Computed values

1. monoclinic Bi$_2$Sb$_2$Se$_3$Te$_3$ [Cm, monoclinic], two-dimensional structure, layer number N = 1: PBE+D3(BJ) cleavage energy 0.42 J/m^2
2. Li2Al2SeSCl4 [P1]: HSE calculated smallest direct gap 5.28 eV
3. WZ indium(III) phosphide: HSE06@PBE calculated E$_g$ 1.42 eV [observed: InP (P63mc): band gap 1.42 eV (nanostructure, 300 K, photoluminescence)]
4. 4H-zinc(II) sulfide [P6$_3$mc, hexagonal]: GGA-PBEsol hole eff. mass (directional harmonic avg.) 0.391 mₑ [observed: ZnS (phase not stated): hole mass 0.59 m_e]
5. orthorhombic CrO$_2$Cl$_2$ [Fdd2, orthorhombic]: GGA-PBE calculated E$_g$ 2.37 eV
6. orthorhombic LaRhIr$_2$Ga$_2$ [Cmmm, orthorhombic]: PBEsol with the coupling to phonons electronic specific heat coefficient γ 16.82 mJ/(mol K²)
7. trigonal WMo$_3$S$_2$Se$_6$ [P3m1, trigonal], neutral native Se interstitial ($\mathrm{Se_{i}}$), 36-atom cell, μ$_i$ = μ$_i$(pure element): DFT-LDA (remark: doubtful: it includes the strain energy of another functional's geometry) ΔE$_f$ 2.60 eV
8. V2BC [Cmcm], (010) surface: r2SCAN+rVV10 workfunction 4.52 eV
9. monoclinic CsCr$_5$Te$_2$S$_6$ [C2/m, monoclinic]: GGA-PBE formation energy per atom -0.70 eV/atom
10. diamond (carbon), under uniaxial strain of -1.5% in the [110] direction, other dimensions fixed: GGA-PBEsol total (electronic + ionic) dielectric constant 5.9 [observed: unstrained C (cubic, Fd-3m): static permittivity 5.7]
11. hexagonal Sr$_2$Br$_3$I [P$\bar{6}$m2, hexagonal], ε$_{biax}$ = +1.5% in the (10$\bar{1}$0) plane: PET-OMAD-S+D3(BJ) (machine-learned potential) energy relative to the unstrained structure 2.316 meV per atom, ⟨σ$_∥$⟩ (tension positive) 0.598 GPa
12. trigonal Ca$_2$YS$_3$ [P$\bar{3}$m1, trigonal]: r2SCAN, from the optical spectrum ω$_p$,intra 3.42 eV
13. NaMnTiBr6 [P312]: r2SCAN+U+rVV10 mass density 4.01 g/cm³, energy relative to competing phases 16 meV per atom
14. monoclinic KNbOI$_4$ [C2, monoclinic]: r2SCAN+rVV10 vacuum level difference across the freestanding monolayer 0.00 eV, E$_{vac}$ − E$_{CBM}$ of the isolated layer 5.32 eV
15. B3 beryllium telluride, at 2 GPa: GGA-PBEsol ν$_{VRH}$ 0.242, longitudinal wave speed c$_L$ in a polycrystal 4.876 km/s, transverse elastic wave velocity in the polycrystal 2.844 km/s, θ$_D$ from the mean sound velocity 338.4 K
16. cubic Ag$_3$VS$_4$ [P$\bar{4}$3m, cubic]: r²SCAN mass density 3.90 g/cm³, energy relative to competing phases 2 meV per atom, E$_{coh}$ 3.60 eV/atom